DFT results

With r2SCAN+rVV10, we obtain for C14H17NO2 (#4) an E_hull of 150 meV/atom, a crystal binding energy relative to isolated atoms of 4.83 eV per atom and a mass density of 1.33 g/cm^3.

With r2SCAN, we obtain for wurtz-kesterite Li2S4SnZn a frequency of the highest phonon mode of 421 1/cm, a highest longitudinal-optic mode frequency at the Brillouin zone centre of 421 1/cm, an arithmetic mean of the phonon frequencies of 239 1/cm, a Θ_D from the first moment of the phonon DOS of 458 K, a largest phonon band gap of 43 1/cm and a zero-point energy of 44.4 meV/atom.

With r2SCAN, we obtain for Ce2Pa2O7 (Fd-3m) an E_hull of 3 meV/atom, a crystal binding energy relative to isolated atoms of 7.48 eV per atom, a mass density of 8.45 g/cm^3 and an energy of formation including the spin-orbit interaction of -3.807 eV per atom.

With HSE06, we obtain for Pt2Se3Tl (#164) a calculated energy gap of 0.57 eV.

Calculations on niobium monophosphide (NbP) (#109) with r2SCAN (remark: metallic, and in good metals electrons carry most of the heat) yield a K/G of 1.67, a longitudinal wave velocity of 7.38 km s⁻¹, a transverse elastic wave velocity v_t of 4.26 km s⁻¹, a mean acoustic wave velocity of 4.73 km s⁻¹, a θ_D of 559 K and a lower limit of lattice thermal conductivity of 1.4 W/mK.

Calculations on AlBa2O5Sc (#8) with r2SCAN (remark: signs depend on the cell's orientation) yield a second-harmonic generation coefficient d12 of -1.58 pm/V, a second-harmonic generation coefficient d33 of 1.35 pm/V, a second-harmonic generation coefficient d13 of 1.16 pm/V, a second-harmonic generation coefficient d32 of -1.02 pm/V, a second-harmonic generation coefficient d11 of -0.38 pm/V and a second-harmonic generation coefficient d31 of 0.18 pm/V.

Calculations on BaSiZn3 (#129) with PBEsol yield a bulk modulus K of 57 GPa.

Calculations on a bismuth-on-silicon substitution in SiW (#129) (1 in every 16 substituted) with PBEsol yield an energy of substitution of 4.08 eV.

Calculations on the cubic Cu (110)/rhombohedral RbTmO2 (10-14) interface, coincidence cell 2 with r2SCAN+rVV10 yield a minimum interfacial distance of 1.98 Å and a dipole-induced potential shift at the interface of 3.16 eV.

With optPBE-vdW, we obtain for HgIn4SeTe2 (#10) (at 2 gigapascals) a density of states within about 0.2 eV of the Fermi energy of 0.395 states/eV per atom.

With MACE-MPA-0+D3(BJ) (machine-learned potential), we obtain for C10H8 (P21/c) (at 1 GPa) (remark: doubtful: it relaxed to a cell whose proportions differ from the given one's by over 8%) a mean atomic volume of 9.0 A^3/atom. As measured, C10H8 (P21/c) at ambient pressure has a volume of 9.50 Å³/atom (80 K, diffraction).

Calculations on MnO12P4 (#4) with r2SCAN+U yield a distance between the nearest phosphorus and oxygen atoms of 1.45 Å and a distance between the nearest manganese and oxygen atoms of 1.85 Å.

Calculations on Al0.41Si0.32Ba0.27O1.128N0.265 glass with r2SCAN+rVV10 (remark: a learned potential made the glass) yield a ρ of 3.73 g/cm^3.

With HSE06, we obtain for RhVZr2 (#123) a mean atomic volume of 17.6 A^3/atom.

With GLLB-SC, we obtain for H3O6RbSe2 (#19) (at the r²SCAN equilibrium geometry) a calculated minimum direct energy gap of 6.83 eV. In experiments on it, the optical gap is 4.84 eV (single crystal, 293 K, optical absorption edge).

Calculations on RuSb on an InP (001) substrate with r2SCAN with HSE06 band edges (remark: this method failed its lab check) yield a barrier height Φ_Bn of 0.26 eV and a barrier height Φ_Bp of 1.07 eV.